Calculated properties

formula & space group & system & theory & remark & result & measured \\
\hline
W3MoSe4S4 & P-6m2 & - & r2SCAN+rVV10 & - & formation energy -0.79 eV/atom & - \\
AgScP$_2$Se$_6$ & P-31c & v$_\text{P}$ center & r2SCAN+rVV10 with HSE06 band edges & - & transition level above valence band (+1/0) 1.00 eV; transition level below conduction band (+1/0) 1.39 eV; transition level above valence band (0/-1) 1.18 eV; transition level below conduction band (0/-1) 1.21 eV & - \\
Nb2MnCoSi2 & Pmc21 & - & r2SCAN & - & bulk modulus 194 GPa & - \\
3R-WS2 & R3m & +2.4% uniaxial strain along [1-100] & r2SCAN+D3(BJ) & - & lowest optical phonon at the zone centre (negative if imaginary) 294.0 cm⁻¹; mean lattice thermal conductivity at 300 K 118.6 W/(m K); lattice thermal conductivity across the c axis at 300 K 176.2 W/(m K); mean lattice thermal conductivity at 300 K with a single isotope of each element 156.8 W/(m K) & unstrained WS2 (P63/mmc): thermal conductivity = 53 W/(m K) (bilayer), thermal conductivity = 124 W/(m K) (in the basal plane, 295 K) \\
C$_8$H$_4$ClNO$_2$Te & P2$_1$/c & - & r2SCAN+rVV10 & - & field gradient Vzz (N) -11.4 ×10²¹ V/m²; field gradient's asymmetry (N) 0.23; quadrupole coupling size (N) 5.64 MHz; highest NQR line (N) 4.55 MHz; field gradient Vzz (Te) 81.6 ×10²¹ V/m²; field gradient's asymmetry (Te) 0.70 & - \\
MnOsGe & C2/m & - & r2SCAN & - & calculated band gap 0.00 eV & - \\
BiCuOSe & P4/nmm & - & HSE06 + SOC & - & undoped Seebeck coefficient with scattering by density of states (600 K) -560 μV/K; undoped Seebeck coefficient with scattering by density of states (900 K) -369 μV/K & - \\
ReAl$_5$ & Amm2 & - & r2SCAN+rVV10 & - & volume 14.7 Å³/atom & - \\
Hg$_2$Cd$_5$S$_7$ & I-4m2 & - & Stillinger-Weber (force field) & - & bulk modulus 63 GPa & - \\
In$_2$Sc$_3$P$_5$ & C2/m & - & r2SCAN & - & volume 19.8 Å³/atom & - \\
BaYAu$_2$Ge$_2$ & P-3m1 & - & r2SCAN & - & mean Bader charge (Ba) 1.30 e; mean Bader charge (Y) 1.81 e; mean Bader charge (Au) -1.07 e; mean Bader charge (Ge) -0.48 e & - \\
Eu on 3C-SiC(001) & - & - & r2SCAN & - & interface energy 1.10 J/m² & - \\
CsAlSiO4 & Pna21 & electrons & HSE06 + SOC & - & Seebeck coefficient at 300 K (doping 1e+18 per cm³) -385 μV/K; Seebeck coefficient at 300 K (doping 1e+19 per cm³) -196 μV/K; Seebeck coefficient at 300 K (doping 1e+20 per cm³) -58 μV/K & - \\
Sr$_3$MgPdO$_6$ & R-3c & at 600 K & r2SCAN & - & cubic forces at classical thermal displacements percent of harmonic 20; four phonon percent of heat carrying phonons scattering 10; tunnelling percent of conductivity 20 & - \\
ReI3 & P21/m & Te on I's site, site 4f at 0.15 0.59 0.98 & r2SCAN+rVV10 with HSE06 band edges & - & transition level above valence band (+1/0) 0.11 eV; transition level below conduction band (+1/0) 1.22 eV; transition level above valence band (0/-1) 1.01 eV; transition level below conduction band (0/-1) 0.32 eV & - \\
Cu3Bi & Pm-3m & - & r2SCAN & - & absorption of a small sphere in water (400 to 700 nm) 14 μm²/μm³; absorption of a small sphere in water (700 to 1350 nm) 5.4 μm²/μm³ & - \\
Nd$_2$Co$_3$Al$_9$ & Cmcm & - & r2SCAN & 4f moments left out & magnetic moment 0.00 μB/atom & - \\
RaPd(IO3)4 & P1 & - & r2SCAN & - & calculated band gap 2.35 eV & - \\
CsRb$_2$InCl$_6$ & P2$_1$/c & - & r2SCAN+rVV10 & - & electrons per atom (filled shells, In 5p) 1.4; electrons per atom (filled shells, Cl 3p) 5.6; band centre from the valence band top (filled shells, Cl 3p) -0.88 eV & - \\
ordered AgGa$_{0.5}$Al$_{0.5}$Te$_2$ & I-4 & p-type carriers & HSE06 + SOC & - & Seebeck coefficient at 600 K (doping 1e+18 per cm³) 534 μV/K; Seebeck coefficient at 600 K (doping 1e+19 per cm³) 341 μV/K; Seebeck coefficient at 600 K (doping 1e+20 per cm³) 178 μV/K; Seebeck coefficient at 600 K (doping 1e+21 per cm³) 65 μV/K & - \\
(100) RbIrNbO$_6$ surface & P2 & - & r2SCAN & - & surface energy 0.77 J/m2 & - \\
CaSn$_4$Se$_5$ & Immm & neutral v$_\text{Sn}$ center (site 2 of 2), 30-atom cell & r2SCAN & - & mean outward shift of the defect site's first shell of neighbours 0.078 Å; largest shift of a host atom 0.153 Å & - \\
Li$_3$Ni(CO$_3$)(PO$_4$) & P2$_1$/m & - & r2SCAN+U & - & electrons per atom (filled shells, O 2p) 5.0; band centre from the valence band top (filled shells, O 2p) -3.25 eV & - \\
skutterudite Rh$_2$Ge$_3$Se$_3$ & - & self-trapped electron polaron & r2SCAN & no self-trapped carrier was found & trapping energy 0.00 eV & - \\